Simulation summary

compound  symmetry  case  functional  result  measured
Sr2FeGaO5  Ima2  -  r2SCAN+U  density 5.21 g/cm³; energy above competing phases 0 meV/atom  -
CuCN  R3m  -  r2SCAN+D4  density 3.27 g/cm³; energy above competing phases 383 meV/atom  CuCN (monoclinic): density 2.9 g/cm³
lithium iodide LiI  Fm-3m, No. 225  +0.75% biaxial strain in the (001) plane  DFT (PBEsol)  volume 26.0 Å³ per atom  unstrained LiI (Fm-3m): volume 27.00 Å³/atom (diffraction)
Mn2V4O13  P-1  -  r2SCAN+U  density 3.16 g/cm³  -
AcFrSeBr2  Pnma, No. 62  -  r2SCAN+rVV10  density 6.08 g/cm³; energy above competing phases 76 meV/atom  -
3R-WS2  R3m, No. 160  nanosheet, 4 layers  MACE-MPA-0+D3(BJ) (machine-learned potential)  cleavage energy 0.49 J/m²  -
platinum zirconium sulfide Pt2ZrS6  P-31m, No. 162  -  HSE06+D3  volume 19.7 Å³ per atom  -
CaBr2F8  P4/mcc  -  DFT (r2SCAN)  computed band gap 3.61 eV  -